DFT results

compound, space group, functional, thermal expansion coefficient along the a axis at 300 K [ppm/°C], thermal expansion coefficient along the b axis at 300 K [ppm/°C], coefficient of thermal expansion (CTE) in the c direction at 300 K [ppm/°C], lab value
BaSi4O9, P-6c2, DFT (r2SCAN), 5.2, 5.2, -1.4, -
Y3GaO6, Cmc21, DFT (r2SCAN), 8.7, 9.2, 6.4, "linear thermal expansion coefficient 10.7 10⁻⁶/K (polycrystal, 69.98% dense, 295 to 1273 K, dilatometry)"
Y3ScO6, "R-3, rhombohedral", DFT (r2SCAN), 7.2, 7.2, 5.1, -